Simulation summary

Compound & Symmetry & observed & Method & Result \\
\hline
NaScSe2 & P3m1 & - & DFT-r2SCAN & crystal density 4.07 g/cm^3; cohesive energy per atom 4.31 eV/atom \\
Li2GeTeO6 & R3 & - & r2SCAN+rVV10 & G-modulus 44 GPa; Young's modulus 115 GPa \\
RbBiHf2O6 & R3 & - & PBEsol, harmonic & lowest Γ-point optical phonon frequency (PBEsol, negative if imaginary) 76 cm^-1; highest Γ-point phonon frequency without LO-TO splitting (PBEsol) 782 cm^-1; min ω_ph(q) over cell-doubling q (PBEsol, < 0 if imaginary) 45 cm^-1; GGA-PBEsol frequency of the leading phonon instability (negative, 0 if absent) 0 cm^-1; highest phonon frequency calculated with PBEsol 789 cm^-1; average phonon frequency (PBEsol) 286 cm^-1 \\
Y3Ni2Ru4Sn5 & Immm & - & DFT-r2SCAN & ΔE_f -0.4 eV/atom \\
ordered Ga0.5Al0.5Sb & P-4m2 & - & DFT-PBEsol & elastic-constant Debye temperature T_D 268.0 K \\
NaLuHg2O4 & C2/m & - & DFT-r2SCAN & cell volume per atom 16 Å³ per atom \\
rock-salt MgS & Fm-3m & volume = 17.61 Å³/atom (diffraction) & r2SCAN+rVV10 & cell volume per atom 17 Å³ per atom \\
CuRuO3 & C2 & - & r2SCAN linear response, mean field & mean-field Néel temperature T_N from linear-response theory 324 K \\